crystal; space group; system; expt.; method; calculated electronic band gap [eV]
monoclinic RhAsP; P2₁/c; -; -; HSE; 0.54
hexagonal PbCsTeF; P-6m2; -; -; HSE; 1.48
tetragonal TiSrAsF; P4/nmm; -; -; HSE; 0.00
trigonal Hg₅MgSe₄Te₂; P3m1; ε_biax = -2% in the (0001) plane; -; LC-ωPBE; 4.09
Ca2LaMg2; Cmcm; -; -; r²SCAN; 0.00
Mo2S2SeTe; -; sheet, +0.8% biaxial strain in its plane; -; r2SCAN+rVV10; 1.46
monoclinic VNbO₅; Cc; -; -; r2SCANh; 3.11
tetragonal Ga₅ScCa₄; P4/mmm; -; -; r²SCAN; 0.00
monoclinic PtSr₂LiO₆; P2₁/c; -; -; HSE; 0.64
orthorhombic Ag₂CaSiS₄; I222; -; -; HISS; 1.96
tetragonal AmNTe; P4/nmm; -; -; LDA (VWN); 0.00
hexagonal WCs₆As₄; P6₃mc; -; -; r2SCAN+rVV10; 0.53
YLiGa; P63/mmc; at 4 GPa; -; HSE; 0.00
tetragonal CdCu₂SiS₄; I-42m; -; CdCu2SiS4 (Pmn21): optical gap 2.52 eV (at an unstated temperature, by diffuse reflectance spectroscopy); HSE; 2.37
K3Pb2PaO6; P-3m1; -; -; HSE; 3.75
rhombohedral AlMo₂C; R-3m; lattice parameters set to Ti₂AlC values; -; GGA-PBEsol; 0.00